| Crystal | Symmetry | experimental value | Theory | V/N [Å3/atom] |
|---|---|---|---|---|
| tetragonal CaMgO2 | P4/nmm, #129 | - | HSE06 | 12.7 |
| SrCd2O3 | Cmmm | - | vdW-DF3-opt1 | 16.0 |
| cubic LiZrRhSi | F-43m, #216 | - | HSE06 | 14.4 |
| tetragonal Y4AlSb5 | I4/m, #87 | - | r²SCAN | 29.0 |
| hexagonal LaMg6Ag4 | P-6m2, #187 | - | r²SCAN | 21.6 |
| monoclinic Li3PaZr2Se6 | C2/m, #12 | - | r²SCAN | 21.4 |
| monoclinic AgGaSeS | Cc, #9 | - | r²SCAN | 23.1 |
| tetragonal Sn6Si3C | I-4m2, #119 | - | SG4 | 25.5 |
| monoclinic ordered In0.625Al0.125Ga0.25P0.125As0.875 | Pm, #6 | - | r²SCAN | 25.9 |
| hexagonal Co5Cu | P-6m2, #187 | - | EAM (force field) | 11.2 |
| tetragonal TiMoCo4Ag2 | P-4m2, #115 | - | EAM (force field) | 14.3 |
| NaY4BiTe4 | R-3m | - | r²SCAN | 30.7 |
| ZrNbIr10 | C2/m | - | GGA-PBEsol | 14.7 |
| perovskite CaTcO3 | - | volume = 11.56 Å³/atom (293 K, diffraction) | GGA-PBEsol | 11.3 |
| tetragonal CaSbSe2F | P4/nmm, #129 | - | r2SCAN+rVV10 | 22.4 |
| HfSiAs | P4/nmm | - | r²SCAN | 17.7 |
| orthorhombic FeCoB | Pnma, #62 | - | r²SCAN | 9.1 |
| cubic NaLiS | F-43m, #216 | - | HSE06 | 19.5 |
| rhombohedral Sr2MgSbO6 | R-3, #148 | - | r²SCAN | 12.8 |
| rhombohedral ordered K0.5Na0.5BaBr3 | R3, #146 | - | PET-OMAD-S (machine-learned potential) | 38.1 |
| orthorhombic BaAg3Sn | Imma, #74 | - | r²SCAN | 27.3 |
| RbCuCoO2 | P21 | - | r2SCAN+U | 19.1 |
| orthorhombic Ga2Mo3O12 | Pbcn, #60 | - | r2SCAN+U | 15.9 |
| tetragonal ordered Fe2CoSi0.5Ge0.5 | P-4m2, #115 | - | GGA-PBEsol | 10.9 |